compound & space group & case & method & remark & result & expt. \\
\hline
C₁₂H₁₆NiO₂S₈ & P-1, no. 2 & - & r²SCAN+rVV10 & - & average volume per atom 11.9 A^3/atom & volume = 12.35 Å³/atom (150 K, diffraction) \\
Sr₆Au₃P & P2₁/c, no. 14 & - & r²SCAN & - & Sr 4d partial density of states at the Fermi level per eV per Sr atom 0.51; Au 5d partial density of states at the Fermi level per eV per Au atom 0.021; P 3p partial density of states at the Fermi level per eV per P atom 0.33 & - \\
Na₄AgAt₅ & R-3m, no. 166 & - & r²SCAN+rVV10 & - & average volume per atom 34.5 A^3/atom & - \\
dimolybdenum nitride & P-31m, no. 162 & on the lattice of V2N & GGA-PBEsol & - & frequency of the lowest Γ-point optical mode (negative values denote imaginary frequencies) 156.1 cm-1 & - \\
ordered Hf₀.₈Zr₀.₂SSe & P3m1, no. 156 & I-for-Se substitution (site 4 of 5), 1 in 15 & TASK & doubtful: the moment doesn't fit the electron count, so bands are partly filled on this k-mesh & total spin moment per cell 0.768 Bohr magnetons; maximum local spin moment 0.155 Bohr magnetons & - \\
(NH₄)₂TiP₄O₁₃ & P-1, no. 2 & - & r²SCAN+rVV10 & - & formation energy relative to the convex hull 0.0 meV/atom; cohesion energy 4.85 eV atom⁻¹; density ρ 2.40 g cm⁻³ & - \\
AgGaP₂Se₆ & P-31c, no. 163 & missing Ag atom, in the growth that favours it most & r²SCAN+rVV10 with HSE06 band edges & further charges may be stable & formation energy at the VBM for charge state 0 0.29 eV; formation energy at the VBM for charge state -1 0.79 eV & - \\
(001) BiInS₃ surface & Pnma, no. 62 & 19.5 Å film & HISS & - & surface ionisation energy 6.80 eV & - \\
film of B2 YAg(100) on cubic TaN(100) & - & - & r²SCAN+rVV10 & - & ideal work of separation 2.88 J/m²; shortest interfacial contact distance 2.35 angstrom; contact potential 0.41 eV & - \\
CoNiCu₂ & P3m1, no. 156 & - & vdW-DF-cx & - & density of states within about 0.4 eV of the Fermi energy 0.787 states/eV per atom; spin polarisation near the Fermi level -35.16 %; maximum local spin moment 1.639 Bohr magnetons & - \\
LiGaSi₂O₆ clinopyroxene & C2/c, no. 15 & missing Ga atom & HSE & The perfect crystal gains by a distortion that a defect or a carrier set off in another calculation, so it is probably unstable at 0 K, and these numbers are for the undistorted form & (0/+1) defect level below the bottom of the conduction band 4.60 eV & - \\
Sr₃Ga₂O₆ & I4/mmm, no. 139 & neutral missing Ga atom, Ga-rich & r²SCAN & - & formation energy before relaxation 9.69 eV & - \\
AlGaNb2O8 & Cm & - & r²SCAN & - & static relative permittivity 13.7 & - \\
Fe₃Co₂Ga₃ & R3m, no. 160 & - & r²SCAN & - & μ0M 1.19 T; electron spin polarisation at εF -41 % & - \\
BaGaAsO & P6₃mc, no. 186 & - & HSE06 + SOC & - & undoped electrical conductivity over relaxation time at 900 K 0.00029 ×10¹⁸ per Ω m s & - \\
orthorhombic MgGeN2 & Pna21 & - & r²SCAN & - & average volume per atom 11.8 A^3/atom & - \\
dicopper oxide & Imma, no. 74 & - & r²SCAN + SOC & The undoped crystal's own electrons and holes change the coefficient by 10 μV/K or more up to 10²⁰ per cm³ at 300 K, up to 10²¹ at 600 K and up to 10²¹ at 900 K, and the second set's often at heavier doping and lower temperature too. Those values, of which some even have their sign reversed, hang on the overlap, and on giving electrons and holes the same relaxation time. r2SCAN can close a real gap. HSE06 gives these bands a gap of 0.80 eV & Seebeck coefficient at zero doping and 300 K with 1/τ(E) ∝ DOS(E) -33 uV/K; Seebeck coefficient at zero doping and 600 K with 1/τ(E) ∝ DOS(E) -31 uV/K; Seebeck coefficient at zero doping and 900 K with 1/τ(E) ∝ DOS(E) -30 uV/K & - \\
BiICl₂ & C2/m, no. 12 & - & r²SCAN+rVV10 & - & shortest Bi–Cl distance 2.72 angstrom; shortest Bi–I distance 3.06 angstrom & - \\
Th(SeO₃)(SeO₄) & P2₁/c, no. 14 & - & r²SCAN & - & formation energy relative to the convex hull 0.0 meV/atom; cohesion energy 4.90 eV atom⁻¹; density ρ 5.57 g cm⁻³; formation enthalpy with spin-orbit coupling -1.811 eV atom⁻¹ & - \\
Zn2GeSiAs4 & I-4 & - & HSE06 with spin-orbit coupling where it matters, averaged at 300 K, over all directions & - & direction-averaged hole mass from HSE06 0.37 m_0 & - \\
Ac₂UAs₂N₂ & C2/m, no. 12 & - & r²SCAN shifted to the HSE06 gap & - & refractive index nearly perpendicular to (100) at a wavelength of 589 nm 3.37; refractive index at 589 nm at 9° to the c axis 3.94; refractive index along the b axis at 589 nm 4.26 & - \\
Ac₄TiO₄Se₄ & C2/m, no. 12 & - & r²SCAN & - & electric field gradient Vzz at Ti -15.9 ×10²¹ V/m²; asymmetry parameter η of the Ti EFG tensor 0.04; magnitude of CQ(Ti) 94.7 MHz; highest zero-field quadrupole resonance frequency of the Ti nuclei 20.3 MHz & - \\
Ga₇AlN₅As₃ & P1, no. 1 & Cd-for-Ga substitution (site 7 of 7), 1 in 14 & GGA-PBEsol & - & density of states within about 0.4 eV of the Fermi energy 0.089 states/eV per atom & - \\
UCu2Ge2 & I4/mmm & - & r²SCAN & - & size of the spin moment per uranium atom with spin-orbit interaction included 2.35 Bohr magnetons & - \\